{"compound": "cubic NiRhZnSn", "space_group": "#216", "method": "DFT-r2SCAN", "E_above_hull [meV per atom]": 95, "cohesive energy (E_coh) [eV per atom]": 4.00, "D(EF) [per eV per atom]": 0.60, "bare Sommerfeld coefficient [mJ/(mol K²)]": 5.72, "density ρ [g cm⁻³]": 10.01, "formation energy with SOC [eV per atom]": -0.290}
{"compound": "tetragonal Cs₂HgO₂", "space_group": "#139", "method": "r²SCAN+rVV10", "CV at 50 K [J/(mol K)]": 63.0, "CV at 100 K [J/(mol K)]": 88.5, "CV at 200 K [J/(mol K)]": 105.5, "CV at 298 K [J/(mol K)]": 113.5, "CV at 600 K [J/(mol K)]": 121.0, "CV at 1000 K [J/(mol K)]": 123.5}
{"compound": "tetragonal NbIr₂", "space_group": "#141", "system": "(001) surface plane, 12.0 Å slab", "method": "PBEsol+DMFT", "coefficient of the T-linear term in the electronic heat capacity [mJ/(mol K²)]": 5.622}
{"compound": "cubic magnesium thiochromite (MgCr2S4)", "space_group": "#227", "method": "harmonic phonons (r²SCAN+rVV10, with PBEsol+U's Born charges)", "upper-to-lower edge frequency ratio of the lowest phonon band gap (r2SCAN, 1 if no gap)": 1.04, "zero-point vibrational energy (ZPVE) from the r2SCAN meta-GGA [meV per atom]": 48.5, "r2SCAN phonon entropy Sph(298 K) [J/(mol K)]": 161.0, "harmonic phonon specific heat Cph at 298 K using the r2SCAN functional [J/(mol K)]": 151.9}
{"compound": "cotunnite-type calcium hydride (CaH2)", "space_group": "#62", "method": "r²SCAN, harmonic", "upper-to-lower edge frequency ratio of the lowest phonon band gap (r2SCAN, 1 if no gap)": 2.16, "zero-point vibrational energy (ZPVE) from the r2SCAN meta-GGA [meV per atom]": 120.4, "r2SCAN phonon entropy Sph(298 K) [J/(mol K)]": 35.4, "measured": "standard entropy 42 J/(mol K) (298.15 K)"}
{"compound": "Ag2SiS3", "space_group": "P21/c", "method": "DFT-r2SCAN", "CV at 50 K [J/(mol K)]": 53.4, "CV at 100 K [J/(mol K)]": 85.8, "CV at 200 K [J/(mol K)]": 118.8, "CV at 298 K [J/(mol K)]": 132.6, "CV at 600 K [J/(mol K)]": 144.6, "CV at 1000 K [J/(mol K)]": 147.6}
{"compound": "shandite-type Co₃In₂S₂", "method": "DFT-r2SCAN", "E_above_hull [meV per atom]": 74, "cohesive energy (E_coh) [eV per atom]": 3.88, "D(EF) [per eV per atom]": 0.07, "bare Sommerfeld coefficient [mJ/(mol K²)]": 1.12, "density ρ [g cm⁻³]": 7.03, "measured": "Sommerfeld coefficient 42 mJ/(mol K²) (from the heat capacity, on a single crystal)"}
{"compound": "Tb2CoGa8", "space_group": "P4/mmm", "method": "DFT-r2SCAN", "E_above_hull [meV per atom]": 18, "D(EF) [per eV per atom]": 0.32, "bare Sommerfeld coefficient [mJ/(mol K²)]": 8.4, "density ρ [g cm⁻³]": 7.96}
{"compound": "orthorhombic TiMoN", "space_group": "#31", "method": "PBEsol+DMFT", "coefficient of the T-linear term in the electronic heat capacity [mJ/(mol K²)]": 4.470}
{"compound": "trigonal CV₂", "space_group": "#164", "system": "under biaxial strain of +2% in the (112̄0) plane", "method": "PBEsol+DMFT", "coefficient of the T-linear term in the electronic heat capacity [mJ/(mol K²)]": 3.258, "measured": "unstrained VC0.5 (alloy, orthorhombic, Pbcn): Sommerfeld coefficient 2.27 mJ/(mol K²)"}
{"compound": "Pd3Cu2Zn", "space_group": "P-3m1", "method": "DFT-r2SCAN", "E_above_hull [meV per atom]": 0.0, "cohesive energy (E_coh) [eV per atom]": 3.93, "D(EF) [per eV per atom]": 0.20, "bare Sommerfeld coefficient [mJ/(mol K²)]": 2.82, "density ρ [g cm⁻³]": 10.56}
{"compound": "orthorhombic LaYAu₂", "space_group": "#38", "method": "DFT-r2SCAN", "E_above_hull [meV per atom]": 20, "cohesive energy (E_coh) [eV per atom]": 4.63, "D(EF) [per eV per atom]": 0.63, "bare Sommerfeld coefficient [mJ/(mol K²)]": 5.92, "density ρ [g cm⁻³]": 10.03, "formation energy with SOC [eV per atom]": -0.942}
{"compound": "orthorhombic BaNi₂P₃", "space_group": "#63", "method": "DFT-r2SCAN", "E_above_hull [meV per atom]": 0.0, "cohesive energy (E_coh) [eV per atom]": 4.41, "D(EF) [per eV per atom]": 0.30, "bare Sommerfeld coefficient [mJ/(mol K²)]": 4.26, "density ρ [g cm⁻³]": 4.96}
{"compound": "trigonal NbMo₂", "space_group": "#164", "system": "(101̄0) surface plane, 11.6 Å slab", "method": "PBEsol+DMFT", "coefficient of the T-linear term in the electronic heat capacity [mJ/(mol K²)]": 5.922}
{"compound": "trigonal CaMgZn₂Ga₂", "space_group": "#164", "method": "DFT-r2SCAN", "E_above_hull [meV per atom]": 44, "cohesive energy (E_coh) [eV per atom]": 2.41, "D(EF) [per eV per atom]": 0.29, "bare Sommerfeld coefficient [mJ/(mol K²)]": 4.08, "density ρ [g cm⁻³]": 4.82}
{"compound": "orthorhombic La₃Au₂Zn₂Si₄", "space_group": "#71", "method": "DFT-r2SCAN", "E_above_hull [meV per atom]": 3, "cohesive energy (E_coh) [eV per atom]": 4.43, "D(EF) [per eV per atom]": 0.40, "bare Sommerfeld coefficient [mJ/(mol K²)]": 10.3, "density ρ [g cm⁻³]": 7.53, "formation energy with SOC [eV per atom]": -0.790}